Experiment gives Ag (P63/mmc) a volume of 18.04 Å³/atom (diffraction). At the DFT-PBEsol level, 4H-Ag (P63/mmc) shows a volume per atom of 16.7 Å³ per atom.

According to r2SCAN+rVV10, the (101) surface of AgCu2SbTe4 (I-42m) (ending in Te over Cu, Te and Sb) has a work function Φ of 5.15 eV.

According to DFT-r2SCAN, Mg5InAl2 (I4/mcm) has a product of resistivity and electron mean free path along the least favourable axis of 14.8 ×10⁻¹⁶ Ω m².

According to r2SCAN+rVV10, C18H16Cl2 (P-1) has a formation energy relative to the convex hull of 159 meV per atom, a cohesive energy of 5.00 eV/atom and a mass density of 1.45 g cm⁻³.

According to r2SCAN with HSE06 band edges, substitutional P on the S site (PS) in rocksalt magnesium sulphide has an emission FWHM at 300 K for electron capture in charge state 0 of 0.47 eV.

According to r2SCAN+U shifted to the HSE06 gap, Mn₂CrSbO₆ (P2₁/c) has a direct-transition absorption onset at α = 1 × 10⁴ cm⁻¹ of 3.74 eV, a calculated optical absorption onset relative to Eg of 0.20 eV, a direct-transition absorption onset at α = 10 × 10⁴ cm⁻¹ of 4.90 eV, an α_direct at λ = 589 nm of 0.00 per μm and a theoretical maximum power conversion efficiency of a 0.5 μm thick solar cell from direct absorption of 0.4 %.

According to r2SCAN+SOC, electrons in Sb2Te2Se (R3m) (remark: The undoped crystal's own electrons and holes change the coefficient by 10 μV/K or more up to 10¹⁸ per cm³ at 300 K, up to 10¹⁹ at 600 K and up to 10²⁰ at 900 K, and the second set's often at heavier doping and lower temperature too. Those values, of which some even have their sign reversed, hang on the gap, and on giving electrons and holes the same relaxation time. r2SCAN usually makes a gap too narrow. HSE06 gives these bands a gap of 0.28 eV) has a maximum PF/τ at 600 K of 49 ×10¹⁰ W/(m K² s) and a maximum PF/τ at 900 K of 85 ×10¹⁰ W/(m K² s).

At the DFT-r2SCAN level, palladium triphosphide (PdP₃) (Im-3) shows an interband imaginary permittivity ε″ at 0.5 eV of 23, an interband imaginary permittivity ε″ at 0.75 eV of 21, an interband imaginary permittivity ε″ at 1 eV of 20, an interband imaginary permittivity ε″ at 1.25 eV of 22, an interband imaginary permittivity ε″ at 1.5 eV of 19 and an interband imaginary permittivity ε″ at 2 eV of 23.

When LaAlO3 (rhombohedral perovskite, R-3c) is measured, the density is 6.51 g/cm³. According to DFT-r2SCAN, lanthanum aluminum oxide (LaAlO₃) (Imma) has a formation energy relative to the convex hull of 0.0 meV per atom, a cohesive energy of 6.83 eV/atom and a mass density of 6.51 g cm⁻³.

At the r2SCAN with HSE06 band edges level, W on Ta's site in AgTaO3 (R-3c) (remark: further charges may be stable) shows a number of unpaired electrons in the +1 charge state of 0.00, a number of unpaired electrons in the 0 charge state of 1 and a number of unpaired electrons in the -2 charge state of 3.

According to DFT-PBEsol, the (11-20) surface of CoAuAgSn₂ (P3m1) (4.3-Å-thick slab) has an electronic DOS in a window of about ±0.2 eV centered on the Fermi energy of 0.599 states/eV per atom and a maximum spin magnetic moment on a single atom of 0.138 μ_B.

At the DFT-r2SCAN level, Rh₃InPbS₂ (R-3m) shows a formation energy from the elements of -0.55 eV/atom.

At the DFT-r2SCAN level, MoFeSb (F-43m) shows a per-atom electron population of the occupied Mo(4d) states of 5.3, a Mo 4d-band center vs. EF (occupied states) of -3.10 eV, a per-atom electron population of the occupied Fe(3d) states of 7.1, a Fe 3d-band center vs. EF (occupied states) of -2.50 eV, a per-atom electron population of the occupied Sb(5s) states of 1.5 and a Sb 5s-band center vs. EF (occupied states) of -11.25 eV.

According to rVV10, SnWMoSe₆ (Cm) has a lowest Γ-point phonon frequency excluding acoustic modes (imaginary reported as negative) of 33.64 cm^-1.

According to DFT-r2SCAN, RaAg₂GeS₄ (I222) has a mass density of 5.35 g cm⁻³, an E_hull (compound itself excluded from the hull) of -33 meV per atom and a cohesive energy of 3.76 eV/atom.

According to r2SCAN, with independent particles, Nd₂Cu₂Hg (Cmmm) has an Im(ñ) of the film at 365 nm of 2.45 and a n_film(365 nm) of 2.14.

According to DFT-r2SCAN, CsPr(CO3)2 (P-1) has a square root of the a-axis mean-square displacement of C at 298 K of 0.102 angstrom, a root mean square displacement (RMSD) of C along the crystallographic b axis at 298 K of 0.107 angstrom, an rms thermal displacement of C atoms parallel to c at 298 K of 0.098 angstrom, a square root of the a-axis mean-square displacement of O at 298 K of 0.129 angstrom, a root mean square displacement (RMSD) of O along the crystallographic b axis at 298 K of 0.135 angstrom and an rms thermal displacement of O atoms parallel to c at 298 K of 0.118 angstrom.

At the phonons alone in r2SCAN, at 300 K level, Sc₂Mg₃N (P-3m1) shows a r2SCAN electron mean free path at 300 K of 6.9 nm.

According to r2SCAN with HSE06 band edges, substitutional F on the O site (FO) in Lu₂WO₆ (P2/c) (Wyckoff site 4g, x = 0.01, y = 0.14, z = 0.89) (remark: further charges may be stable) has a no-phonon line energy for hole trapping by the defect in charge state 0 of 3.55 eV, a relaxation energy for hole capture in charge state 0 of 0.87 eV, a mean phonon energy Eph for capture of a hole by the 0 charge state of 78 meV, a Huang–Rhys factor (lower bound) for hole capture in the 0 charge state of 11.2, a ΔEb (classical, nonradiative hole capture, q = 0) of 2.06 eV and an Eem (radiative h⁺ capture, initial charge 0) of 2.68 eV.

According to DFT-HSE06, O on As's site next to Te on As's site in zinc-blende GaAs (F-43m) (remark: the host may rearrange around O_As–Te_As(0)) has a net spin magnetic moment ms at defect charge 0 of 0 μ_B.

At the DFT-r2SCAN level, Y3AlS6 (Cmc21) shows a bulk elastic modulus of 70 GPa.

At the r2SCAN+rVV10 level, C₁₂H₇Cl₂NO₆ (Pc) shows a formation energy from the elements of -0.42 eV/atom.

At the DFT-HSE06 level, a zinc divacancy (VZn–VZn) in zinc telluride (ZnTe) (remark: v_Zn–v_Zn can rearrange into a lower defect) shows a (-2/-3) defect level above the top of the valence band of 1.14 eV, a (-2/-3) defect level below the bottom of the conduction band of 1.10 eV, a (-3/-4) defect level above the top of the valence band of 1.73 eV and a (-3/-4) defect level below the bottom of the conduction band of 0.51 eV.

At the DFT-r2SCAN level, CoPd₅ (P-62m) shows a logarithmic volume derivative of the magnetic moment of 0.00 and a bulk modulus of elasticity of 182 GPa.

At the DFT-r2SCAN level, ZrTiAg₄ (P4/mmm) shows a reflectance at a wavelength of 450 nm of 44 %, a reflectance at a wavelength of 550 nm of 53 %, a reflectance at a wavelength of 633 nm of 55 % and a reflectance at a wavelength of 650 nm of 54 %.

According to DFT-r2SCAN, LaNbRuGe2 (I-4m2) has an electric field gradient Vzz at Ge of -8.82 ×10²¹ V/m², a Ge quadrupolar asymmetry parameter ηQ of 0.99, an absolute value of the nuclear quadrupole coupling constant of germanium of 41.8 MHz and a position of the highest-frequency peak in the germanium NQR spectrum of 6.38 MHz.

According to r2SCAN+rVV10, a V(110)/MgO(110) (rock salt structure) stack (remark: this method failed a lab check: a work of adhesion's change between two substrates) has an ideal work of separation of 3.02 J/m^2, a work of adhesion (limited to the metal's work of cohesion) of 3.02 J/m^2 and a contact angle θ of 88 °.

According to DFT-r2SCAN, a N–vacancy defect pair (NO–VO) in bixbyite indium sesquioxide (remark: the host may rearrange around N_O–v_O(+6); N_O–v_O(+6) may not be converged; the host may rearrange around N_O–v_O(+4)) has a (+6/+4) defect level above the top of the valence band of -0.37 eV.

At the r2SCAN+rVV10 level, Ru-99 Moessbauer spectrometry of SrRuP (P4/nmm) shows a Ru isomer shift relative to Ru metal of -0.38 mm/s, a quadrupole coupling eQV_zz at the Ru site of 0.38 mm/s, an electric field gradient Vzz at Ru of 4.95 ×10²¹ V/m² and a Ru quadrupolar asymmetry parameter ηQ of 0.00.

According to r2SCAN+rVV10, C₈H₅NO₆ (C2/c) has a mean net atomic charge of C from Bader analysis of 0.46 e, a mean net atomic charge of H from Bader analysis of 0.34 e, a mean net atomic charge of O from Bader analysis of -0.97 e and a mean net atomic charge of N from Bader analysis of 0.45 e.

At the r2SCAN+rVV10 with HSE06 band edges level, YVO₄(110) [I4₁/amd] on GaN(10-10) [P6₃mc] shows an Ev(YVO₄) - Ev(GaN) of -1.95 eV and an Ec(YVO₄) - Ec(GaN) of -0.69 eV.

According to DFT-r2SCAN, the (312) surface of ditantalum boride (Ta₂B) (I4/mcm) has a surface energy σ of 3.39 J/m^2.